First-principles data

* Ni3CoF8 (C222): r2SCAN+U 50 K vibrational entropy 17 J/(mol K), 100 K vibrational entropy 65 J/(mol K), 200 K vibrational entropy 176 J/(mol K), 298 K vibrational entropy 269 J/(mol K), 600 K vibrational entropy 460 J/(mol K), 1000 K vibrational entropy 608 J/(mol K)
* CuAl2-type Ta2Ni: DFT-PBEsol lowest Γ-point phonon frequency excluding acoustic modes (imaginary reported as negative) 73.73 cm⁻¹, isotropically averaged linear thermal expansion coefficient (TEC) at room temperature 6.450 ×10⁻⁶ K⁻¹, average Grüneisen parameter at room temperature 1.710, C_P(T = 300 K) 73.47 J/(mol K), standard entropy at 298.15 K 105.90 J/(mol K)
* Ag2TeS3 (Cc): r2SCAN+rVV10, harmonic highest phonon frequency calculated with r2SCAN 364 cm⁻¹, harmonic vibrational entropy at 298 K from r2SCAN 243.0 J/(mol K), most negative vibrational frequency with the r2SCAN meta-GGA (0 if all frequencies are real) 0 cm⁻¹, one-dimensional root-mean-square displacement of silver at 0 K from r2SCAN 0.0569 Å, centroid of the Ag-projected phonon DOS calculated with r2SCAN 67 cm⁻¹, mean force constant of Ag (r2SCAN) 43 N/m
* Sr2Pd3CuGa4 (P-4m2): DFT-r2SCAN E_hull 32 meV/atom, E_coh per atom 3.75 eV atom⁻¹, DOS at the Fermi level 0.47 per eV per atom, bare linear specific-heat coefficient γ_b 11.1 mJ/(mol K²), theoretical density 7.04 g/cm3
* CrTiSbO6 (P-421m): a learned potential, harmonic, at constant volume, without any electrons' part, on a structure that the potential relaxed and DFT didn't harmonic heat capacity at 298 K by a learned potential 158.4 J/(mol K)
* CuMg(SeO4)2 (P21/c): DFT-r2SCAN C_V at 50 K 35 J/(mol K), C_V at 100 K 92 J/(mol K), C_V at 200 K 172 J/(mol K), C_V at 298 K 215 J/(mol K), C_V at 600 K 270 J/(mol K), C_V at 1000 K 288 J/(mol K)
* Ti2CuAs3 (P-4m2): DFT-r2SCAN E_hull 100 meV/atom, E_coh per atom 4.25 eV atom⁻¹, DOS at the Fermi level 0.52 per eV per atom, bare linear specific-heat coefficient γ_b 7.32 mJ/(mol K²), theoretical density 6.61 g/cm3
* Zr8Rh3Ag (P4/mmm): DFT-r2SCAN E_hull 0.0 meV/atom, E_coh per atom 5.86 eV atom⁻¹, DOS at the Fermi level 0.65 per eV per atom, bare linear specific-heat coefficient γ_b 18.4 mJ/(mol K²), theoretical density 8.01 g/cm3
* NiSi (P4/nmm), using the PdSi cell parameters: PBEsol+DMFT electronic specific heat coefficient 2.112 mJ/(mol K²); vs expt.: unstrained NiSi (Pnma): Sommerfeld coefficient = 1.73 mJ/(mol K²)
* Ir6Ga3Sn2B2 (P-62m): DFT-r2SCAN E_hull 0.0 meV/atom, E_coh per atom 5.81 eV atom⁻¹, DOS at the Fermi level 0.25 per eV per atom, bare linear specific-heat coefficient γ_b 7.5 mJ/(mol K²), theoretical density 13.72 g/cm3, ΔH_f (incl. SOC) -0.394 eV atom⁻¹
* InGeS3 (C2/m): r2SCAN+rVV10 C_V at 50 K 32.5 J/(mol K), C_V at 100 K 66.5 J/(mol K), C_V at 200 K 101.0 J/(mol K), C_V at 298 K 112.5 J/(mol K), C_V at 600 K 121.5 J/(mol K), C_V at 1000 K 123.5 J/(mol K)
* CaPdAl (Pnma): DFT-r2SCAN E_hull 0.0 meV/atom, E_coh per atom 4.01 eV atom⁻¹, DOS at the Fermi level 0.42 per eV per atom, bare linear specific-heat coefficient γ_b 2.97 mJ/(mol K²), theoretical density 4.74 g/cm3
* CuGaSe2 (P42/m): DFT-r2SCAN lowest Γ-point phonon frequency excluding acoustic modes (imaginary reported as negative) 25.20 cm⁻¹, isotropically averaged linear thermal expansion coefficient (TEC) at room temperature -4.777 ×10⁻⁶ K⁻¹, basal-plane linear expansion coefficient α_⊥ at room temperature -5.128 ×10⁻⁶ K⁻¹, α_c at room temperature -4.076 ×10⁻⁶ K⁻¹, average Grüneisen parameter at room temperature -0.100, C_P(T = 300 K) 94.44 J/(mol K); vs expt.: CuGaSe2 (I-42d): linear thermal expansion coefficient = 13.1 10⁻⁶/K (in the basal plane, 295 K), linear thermal expansion coefficient = 5.2 10⁻⁶/K (along c, 295 K); CuGaSe2 (chalcopyrite, I-42d): linear thermal expansion coefficient = 13 10⁻⁶/K (along a)
* Ba2MgAg3In4 (P-4m2): DFT-r2SCAN E_hull 87 meV/atom, E_coh per atom 2.76 eV atom⁻¹, DOS at the Fermi level 0.61 per eV per atom, bare linear specific-heat coefficient γ_b 14.4 mJ/(mol K²), theoretical density 6.53 g/cm3
* La2MgIr3Ge4 (P-4m2): DFT-r2SCAN E_hull 44 meV/atom, E_coh per atom 5.43 eV atom⁻¹, DOS at the Fermi level 0.55 per eV per atom, bare linear specific-heat coefficient γ_b 13.0 mJ/(mol K²), theoretical density 9.98 g/cm3, ΔH_f (incl. SOC) -0.779 eV atom⁻¹
* Sc3AlN4 (Cmmm): PET-OMAD-S (machine-learned potential) lowest Γ-point phonon frequency excluding acoustic modes (imaginary reported as negative) 181.0 cm⁻¹, isotropically averaged linear thermal expansion coefficient (TEC) at room temperature 9.105 ×10⁻⁶ K⁻¹, average Grüneisen parameter at room temperature 1.962, C_P(T = 300 K) 150.56 J/(mol K), standard entropy at 298.15 K 119.84 J/(mol K)
* Ti2Ni3Al (P4/mmm): DFT-r2SCAN E_hull 101 meV/atom, E_coh per atom 4.94 eV atom⁻¹, DOS at the Fermi level 0.90 per eV per atom, bare linear specific-heat coefficient γ_b 12.72 mJ/(mol K²), theoretical density 6.43 g/cm3
* BaLaNiBiO6 (Cm): PBEsol+DMFT electronic specific heat coefficient 1.48 mJ/(mol K²)
* La12ThAl3N6 (P4/mmm): r2SCAN, harmonic r2SCAN first phonon gap ω_top/ω_bottom (no gap = 1) 1.14, zero-point energy E_ZP from r2SCAN phonons 29.5 meV/atom, harmonic vibrational entropy at 298 K from r2SCAN 814 J/(mol K)
* Mn4Co3Al (Immm): PBEsol+DMFT electronic specific heat coefficient 136.56 mJ/(mol K²)
* K2LiZn3F12 (R-3m): DFT-r2SCAN E_hull 57 meV/atom, E_coh per atom 3.34 eV atom⁻¹, DOS at the Fermi level 0.16 per eV per atom, bare linear specific-heat coefficient γ_b 6.7 mJ/(mol K²), theoretical density 3.32 g/cm3
* Ca2MnWN4 (Pmn21): DFT-r2SCAN 50 K vibrational entropy 12.8 J/(mol K), 100 K vibrational entropy 44.0 J/(mol K), 200 K vibrational entropy 110.4 J/(mol K), 298 K vibrational entropy 166.4 J/(mol K), 600 K vibrational entropy 285.6 J/(mol K), 1000 K vibrational entropy 382.4 J/(mol K)
* Ga2BAs3 (P3m1): DFT-PBEsol standard entropy at 298.15 K 168.90 J/(mol K)
* Ni5GeSi (P4/mmm): PBEsol+DMFT electronic specific heat coefficient 4.312 mJ/(mol K²)
* CeNiSb2 (P21/m): DFT-r2SCAN E_hull 25 meV/atom, E_coh per atom 4.24 eV atom⁻¹, DOS at the Fermi level 0.74 per eV per atom, bare linear specific-heat coefficient γ_b 6.92 mJ/(mol K²), theoretical density 7.75 g/cm3, ΔH_f (incl. SOC) -0.808 eV atom⁻¹
* TiVW2N2 (Imm2): PBEsol+DMFT electronic specific heat coefficient 9.036 mJ/(mol K²)
* Ba2N2I (C2/c): r2SCAN+rVV10 C_V at 50 K 48.5 J/(mol K), C_V at 100 K 76.0 J/(mol K), C_V at 200 K 99.5 J/(mol K), C_V at 298 K 108.5 J/(mol K), C_V at 600 K 118.5 J/(mol K), C_V at 1000 K 122.0 J/(mol K)
* B2 FeCo: DFT-r2SCAN C_V at 50 K 4.4 J/(mol K), C_V at 100 K 21.6 J/(mol K), C_V at 200 K 39.4 J/(mol K), C_V at 298 K 44.8 J/(mol K), C_V at 600 K 48.6 J/(mol K), C_V at 1000 K 49.4 J/(mol K)
* MgZrCu4 (F-43m): DFT-r2SCAN E_hull 7 meV/atom, E_coh per atom 3.99 eV atom⁻¹, DOS at the Fermi level 0.34 per eV per atom, bare linear specific-heat coefficient γ_b 4.86 mJ/(mol K²), theoretical density 7.15 g/cm3
* Na5GeP3 (P21/c): DFT-r2SCAN C_V at 50 K 58.5 J/(mol K), C_V at 100 K 135.9 J/(mol K), C_V at 200 K 193.5 J/(mol K), C_V at 298 K 209.7 J/(mol K), C_V at 600 K 220.5 J/(mol K), C_V at 1000 K 223.2 J/(mol K)
* ZrTi2Ru (Immm): DFT-r2SCAN E_hull 49 meV/atom, E_coh per atom 5.72 eV atom⁻¹, DOS at the Fermi level 1.00 per eV per atom, bare linear specific-heat coefficient γ_b 9.40 mJ/(mol K²), theoretical density 6.94 g/cm3
* Ta2V3Rh (R-3m): PBEsol+DMFT electronic specific heat coefficient 19.242 mJ/(mol K²)